DFT results

compound & symmetry & system & theory & remark & result & expt. \\
\hline
Y4PBr6 & Pbam & - & r2SCAN+rVV10 & - & ω$_p$ 1.31 eV; root-mean-square Fermi velocity 3.68 ×10⁵ m/s; resistivity–mean free path product (ρλ) 109 ×10⁻¹⁶ Ω m²; minimum plasma frequency 0.30 eV; ħω_p (max) 2.24 eV; resistivity × MFP along the best axis 38.2 ×10⁻¹⁶ Ω m² & - \\
NaCl-type BaTe & - & under biaxial strain of +1.5% in the (001) plane & DFT (r2SCAN) & - & computed energy band gap 2.01 eV & - \\
N$_3$OTaY$_2$ & Immm & at the lattice parameters of La$_2$TaN$_3$O & HISS & - & computed direct gap E$_g$,dir 2.014 eV & - \\
GeIr & P2$_1$3 & - & hybrid DFT (HSE06) & - & lowest optical phonon frequency at Γ (imaginary shown as negative) 97.61 cm-1 & - \\
LiInSe2 & Pna21 & Ni on Li's site & r2SCAN+rVV10 with HSE06 band edges & further charges may be stable & charge-state transition level (+1/0) referenced to the VBM 1.44 eV; charge-state transition level (+1/0) under the CBM 1.21 eV; charge-state transition level (0/−1) referenced to the VBM 2.62 eV; charge-state transition level (0/−1) under the CBM 0.03 eV & - \\
Ga$_4$GeSb$_2$Te(001) & I-42m & outermost layer half a layer of Sb, subsurface 2 Ga, from the bulk band edges & r2SCAN+rVV10 & - & surface electron affinity 4.27 eV & - \\
Ca$_2$O$_5$Ru & P2$_1$/c & - & r2SCAN+rVV10 & - & maximum atomic magnetic moment μ$_{max}$ 0.99 Bohr magnetons; magnetisation μ$_{0M}$ 0.24 T; E(lowest non-FM order) − E(FM) 5 meV per magnetic atom & - \\
YZr2Ir3 & P4/mmm & - & DFT (r2SCAN) & - & electric field gradient (EFG) V$_{zz}$ at yttrium nuclei -6.77 ×10²¹ V/m²; η$_Q$(Y) 0.00; electric field gradient (EFG) V$_{zz}$ at zirconium nuclei 0.70 ×10²¹ V/m²; η$_Q$(Zr) 0.00; abs(C$_Q$) for Zr 2.96 MHz; highest ν$_{NQR}$(Zr) 0.889 MHz & - \\
NaNCO & R3m & +2.4% biaxial strain in the (0001) plane & SevenNet-0 (machine-learned potential) & - & average volume per atom 15.3 Å³/atom & unstrained NaNCO (R3m): volume 13.93 Å³/atom (diffraction) \\
B$_3$Cd$_4$GdO$_{10}$ & Cm & - & DFT (r2SCAN) & - & electric field gradient (EFG) V$_{zz}$ at gadolinium nuclei -16.6 ×10²¹ V/m²; η$_Q$(Gd) 0.87; abs(C$_Q$) for Gd 509 MHz; highest ν$_{NQR}$(Gd) 285 MHz & - \\
Mn3Al10 & P63/mmc & - & DFT (r2SCAN) & - & mean linear CTE at 300 K 13.7 10⁻⁶/K; mean coefficient of linear thermal expansion from 300 to 1000 K 15.0 10⁻⁶/K; α$_L$ (full QHA, 300 K) 14.7 10⁻⁶/K; electronic part of the thermal expansion 0.1 10⁻⁶/K; average Gruneisen parameter at 300 K 1.62; thermal pressure slope α$_V$·K$_T$ at 300 K 4.0 MPa/K & - \\
Ba$_6$PdSe$_5$ & C2/m & at T = 600 K & r2SCAN+rVV10 & - & lattice thermal conductivity (k$_L$) 2.2 W m⁻¹ K⁻¹; phonon thermal conductivity of the isotopically pure crystal 2.2 W m⁻¹ K⁻¹; κ$_{lat}$ (grain size 100 nm) 1.7 W m⁻¹ K⁻¹; lattice thermal diffusivity (D$_{lat}$) 1.9 mm²/s; C$_V$ 1.15 MJ/(m³ K); C$_v$-weighted anharmonic phonon linewidth as % of frequency 2.7 & - \\
ZnBeS2 & I-42d & - & DFT (r2SCAN) & - & average Bader volume of Zn 12.7 Å³; average Bader volume of Be 2.0 Å³; average Bader volume of S 26.2 Å³ & - \\
CoNiSi$_4$ & P4/mmm & - & DFT (r2SCAN) & - & temperature derivative of thermal pressure in the a direction at 300 K 4.6 MPa/K; b-axis thermal pressure coefficient at 300 K 4.6 MPa/K; compressive thermal stress along c per unit temperature rise in a fixed cell at 300 K 4.5 MPa/K & - \\
CZr$_2$ & P-3m1 & - & MACE-MPA-0 (machine-learned potential) & - & average volume per atom 17.3 Å³/atom & - \\
AgLaSi$_2$ & P2$_1$/m & - & DFT (r2SCAN) & - & density of states at the Fermi level 0.33 per eV per atom & - \\
SiGe(110)/V$_3$Sn interface & - & - & DFT (r2SCAN) & - & interfacial energy σ 0.15 J/m² & - \\
C$_{13}$H$_{11}$ClCuN$_3$ & Cmc2$_1$ & substitutional fluorine on the chlorine site, reservoirs: phases into which the host would decompose & r2SCAN+rVV10 with HSE06 band edges & - & formation energy with the Fermi level at midgap 0.41 eV & - \\
CuP$_2$(100) & P2$_1$/c & outermost layer Cu, subsurface P, from the bulk band edges & DFT (r2SCAN) & - & surface ionization energy 4.23 eV & - \\
AuC$_2$SnTi$_4$ & P-6m2 & - & DFT (r2SCAN) & - & bare conduction-electron plasma energy E$_p$ 3.18 eV; smallest principal Drude plasma energy ħω_p 2.30 eV; lowest plasmon energy ħω_pl 15.21 eV; absorptance averaged over the solar spectrum in the opaque limit 45 %; luminous transmittance T$_{lum}$ for a 10 nm thin film 25 %; width of the hyperbolic region 0.00 eV & - \\
AgCl$_8$Cu$_2$K$_3$ & C2/m & - & r2SCAN+SOC & - & orbital magnetic moment of copper with spins along the b axis 0.034 Bohr magnetons; m$_{orb}$(Cu) for M ∥ [−0.63 0 1] 0.033 Bohr magnetons & - \\
KO$_6$PuSr$_2$ & P2$_1$/c & - & DFT (r2SCAN) & - & Pu-site μ$_{spin}$ magnitude (incl. SOC) 1.07 Bohr magnetons; net spin moment μ$_S$ from a spin-orbit calculation 0.97 μB per formula unit & - \\
InGa2As3 & Cc & As vacancy, site 4a at 0.36 0.41 0.11 & r2SCAN+rVV10 with HSE06 band edges & - & charge-state transition level (+1/0) referenced to the VBM 0.51 eV; charge-state transition level (+1/0) under the CBM 0.50 eV; charge-state transition level (0/−1) referenced to the VBM 0.59 eV; charge-state transition level (0/−1) under the CBM 0.42 eV & - \\
Ga$_5$Mg$_5$Pt$_2$ & C2/m & - & DFT (r2SCAN) & - & average Bader volume of Mg 6.7 Å³; average Bader volume of Pt 29.9 Å³; average Bader volume of Ga 24.7 Å³ & - \\
Ge$_2$HgNiO$_6$ & C2/c & - & r2SCAN+U & - & NN Ge–O separation 1.74 Å; NN Ni–O separation 2.03 Å; NN Hg–O separation 2.18 Å & - \\
Ga$_2$NbRu$_3$ & P4/mmm & - & DFT (r2SCAN) & - & ρλ along the worst axis 16.8 ×10⁻¹⁶ Ω m² & - \\
PbTeO3 & P21/c & - & DFT (r2SCAN) & - & average volume per atom 18.2 Å³/atom & PbTeO3 (C2/c): volume 17.79 Å³/atom (diffraction) \\
Fe$_2$GaMn & Fm-3m & - & HSE06+D3 & in its own antiferromagnetic order & net magnetic moment μ 0.00 μ_B/atom & - \\
a-Si$_4$N$_2$O$_5$ & - & substitutional nickel on the silicon site, average over sites & hybrid DFT (HSE06) & this method failed its lab check in oxides; a learned potential made the glass; HSE06 spreads holes too much in silica; the carrier often lies away from the defect & charge-state transition level (+1/0) referenced to the VBM 0.28 eV; charge-state transition level (+1/0) under the CBM 5.18 eV & - \\
AlCu & P6/mmm & +2.4% uniaxial strain along [1-100], other dimensions held & TM & - & computed energy band gap 0.00 eV & unstrained AlCu (C2/m): band gap 0 eV (metallic, no gap) \\
Ni$_5$S & C2/m & - & DFT (PBEsol) & without LO-TO splitting & highest phonon wavenumber at q = 0 (without LO–TO splitting) 399 cm-1 & - \\
Tl3BeCl5 & I4/mcm & - & r2SCAN+rVV10 shifted to the HSE06 gap & - & refractive index in the long-wavelength limit 2.02; electronic contribution to the dielectric constant 4.08; real part of the complex refractive index at 589 nm 2.08; long-wavelength birefringence 0.024; refractive-index anisotropy at 589 nm 0.028; Abbe number 24 & - \\